{"formula": "Mg3Li", "sg": "Fm-3m, no. 225", "xc": "DFT-r2SCAN", "volume [Å³ per atom]": 21.3}
{"formula": "BeCaF4", "sg": "I4_1/a, no. 88", "xc": "DFT-PBE", "volume [Å³ per atom]": 11.3}
{"formula": "3C-SiC", "sg": "F-43m", "case": "-2% uniaxial strain along [110]", "xc": "revPBE+D3(BJ)", "volume [Å³ per atom]": 10.0, "measured": "unstrained SiC (F-43m): volume = 10.35 Å³/atom (diffraction)"}
{"formula": "zinc-blende GaAs", "sg": "F-43m", "xc": "DFT-PBE", "volume [Å³ per atom]": 23.7, "measured": "volume = 22.59 Å³/atom (diffraction)"}
{"formula": "Cu2BH3S4", "sg": "Cm, no. 8", "xc": "HSEsol", "volume [Å³ per atom]": 13.2}
{"formula": "Au2Rb4O", "sg": "I4/mmm, no. 139", "xc": "DFT-r2SCAN", "volume [Å³ per atom]": 37.5}
{"formula": "TmTe3", "sg": "Cmcm, no. 63", "xc": "optB86b-vdW", "volume [Å³ per atom]": 29.3, "measured": "volume = 28.79 Å³/atom (300 K, diffraction)"}
{"formula": "Ir3Ag", "sg": "Pm-3m, no. 221", "xc": "DFT (LDA)", "volume [Å³ per atom]": 14.3}
{"formula": "CoLiCl3", "sg": "R3c, no. 161", "xc": "r2SCAN+U+rVV10", "volume [Å³ per atom]": 18.7}
{"formula": "TlRbS2", "sg": "I-4m2, no. 119", "xc": "r2SCAN+rVV10", "volume [Å³ per atom]": 28.1}
{"formula": "tetragonal LaC2", "sg": "I4/mmm", "xc": "DFT-r2SCAN", "volume [Å³ per atom]": 17.1, "measured": "volume = 16.95 Å³/atom (diffraction)"}
{"formula": "Na3LiGa4Te8", "sg": "P-4", "xc": "r2SCAN+rVV10", "volume [Å³ per atom]": 32.4}
{"formula": "B3Se4S", "sg": "P2_1/c, no. 14", "xc": "r2SCAN+rVV10", "volume [Å³ per atom]": 23.5}
{"formula": "TiSb2", "sg": "I4/mcm, no. 140", "case": "+1.5% biaxial strain in the (001) plane", "xc": "rev-vdW-DF2", "volume [Å³ per atom]": 22.0, "measured": "unstrained TiSb2 (I4/mcm): volume = 21.51 Å³/atom (293 K, diffraction)"}
{"formula": "layered CoLiO2", "xc": "PBE+U", "volume [Å³ per atom]": 8.3, "measured": "volume = 8.04 Å³/atom (298 K, diffraction)"}
{"formula": "AgLi", "sg": "P-6m2, no. 187", "xc": "DFT-PBEsol", "volume [Å³ per atom]": 15.8, "measured": "AgLi (Pm-3m): volume = 15.90 Å³/atom (diffraction)"}